Calculated properties

Compound  Symmetry  Functional  Spin moment of Mn [μB]  lab value
Cu2MnAl Heusler alloy  Fm-3m  PBE  3.37  ordered moment 3.7 μB (for Mn, 77 K, neutron diffraction)